First-principles data

* NiPtHg4 in P4/mmm: r2SCAN ρ 13.94 g/cm^3, formation energy ΔEcp relative to the most competing phases 105 meV per atom, crystal binding energy relative to isolated atoms 2.05 eV/atom, electronic DOS g(EF) 0.40 per eV per atom
* Be2GeSiN4 in I-4: r²SCANh total magnetic moment per atom 0.0 μB per atom
* LaThP2 in R-3m: PBEsol mean linear thermal expansion coefficient at 300 K (full QHA, PBEsol) 7.2 ppm/K, magnitude ratio of negative to positive mode contributions to the CTE at 300 K (PBEsol) 0.0 %
* LaTcN2 in P4/mmm: r²SCAN+rVV10 V/N 14 A^3/atom
* NiPdRh4S8 in F-43m, 1.5 GPa: PBEsol density of states within about 0.4 eV of the Fermi energy 0.606 states/eV per atom
* Ta2O5 in Pmmn, (010) slab, 19.7 Å thick film: r2SCAN valence band maximum below the vacuum level 5.9 eV
* W2HBr5 in Amm2: r²SCAN+U+rVV10 ρ 5.70 g/cm^3, formation energy ΔEcp relative to the most competing phases 104 meV per atom
* Na3Au3Bi2 in P-3m1: r2SCAN V/N 30 A^3/atom
* ScAgSe2 in P-3m1, (0001) plane strained biaxially by +1.5%, remaining dimensions unchanged: PBEsol electron effective mass m* 0.49 m_e
* Na4HgAs2 in Immm: r2SCAN optical dielectric constant calculated with r2SCAN 5.64
* γ-MoC in P-6m2, 10 GPa: PBE V/N 10 A^3/atom
* Yb7LuPd8 in Pm-3m: r2SCAN ΔHf -0.8 eV/atom
* NaSnBr3 in R3c: r2SCAN high-frequency dielectric constant 4.13
* YMn2Ru4Si2 in I4/mmm: r2SCAN calculated bandgap 0.0 eV
* CaGe2 in I4/mmm: r2SCAN ρ 4.087 g/cm^3, mean NN distance 2.523 Å, lattice parameter a 4.291 Å, c-axis lattice parameter 8.180 Å, mean first-shell distance at the Ge site 2.320 Å
* Sc3InN4 in R-3m: LDA V/N 11 A^3/atom
* B2NP in P-4m2, biaxial ε∥ = -1%, (001) plane: r2SCAN directionally averaged hole effective mass (harmonic mean) 0.299 m_e, elastic strain energy 3.093 meV per atom, mean biaxial stress (tension positive) -5.511 GPa
* BaCd in Pm-3m: revPBE+D3(BJ) density of states within about 0.2 eV of the Fermi energy 0.726 states/eV per atom, mean Fermi velocity ⟨vF⟩ 6.174 10⁵ m/s
* LaYCu2O4 in P2/m: HSE06 calculated bandgap 3.7 eV
* LuNi2B2C in I4/mmm: PET-OMAD-S (machine-learned potential) (remark: without LO-TO splitting) highest phonon wavenumber at q = 0 (without LO–TO splitting) 1305 cm⁻¹
* TbNiSi2 in Cmcm: PBE ρ 6.91 g/cm^3, formation energy ΔEcp relative to the most competing phases -26 meV per atom, electronic DOS g(EF) 0.39 per eV per atom
* Hf(SeO3)2 in P2_1/c: PBE ΔHf -1.7 eV/atom
* PtSO4 in P42/m: r2SCAN electron Fröhlich coupling constant α 2.49, Fröhlich polaron coupling constant αh of valence-band holes 1.86, large hole polaron binding energy 168.4 meV, ⟨ħω_LO⟩ 87 meV, high-frequency relative permittivity used in polaron modelling 3.63, total (electronic + ionic) dielectric constant used for polaron modeling 5.0
* ZrO(C4O4) in P1: r²SCAN+rVV10 formation energy ΔEcp relative to the most competing phases 362 meV per atom
* Na2Ga4O7 in P-3: r2SCAN ΔHf -2.0 eV/atom
* Ba2Nb5O9 in P4/mmm: PBE incompressibility 178 GPa
* rhombohedral Al4C3, under uniaxial strain of +2.25% in the [0001] direction: PET-OMat-S (machine-learned potential) orientation-averaged phonon thermal conductivity at 300 K 21.32 W/(m·K), phonon thermal conductivity perpendicular to the c-axis at 300 K 22.49 W/(m·K), κL,c(300 K) 19.00 W/(m·K), average lattice thermal conductivity of the isotopically pure crystal at 300 K 21.38 W/(m·K)
* CsLa3O4F2 in P-3m1: HSE06 calculated minimum vertical gap between the valence and conduction bands 4.53 eV
* CoO2 in I-42d: r²SCAN+U ρ 2.65 g/cm^3
* Ba3Y4O9 in R3: PBE ρ 5.47 g/cm^3, formation energy ΔEcp relative to the most competing phases 4 meV per atom, crystal binding energy relative to isolated atoms 6.35 eV/atom
* YAlSi in Cmcm: PBE V/N 20 A^3/atom [expt.: volume 19.57 Å³/atom (diffraction)]
* NaSH in R3m: r²SCAN+rVV10, averaged at 300 K ⟨mh*⟩ 1.33 m_e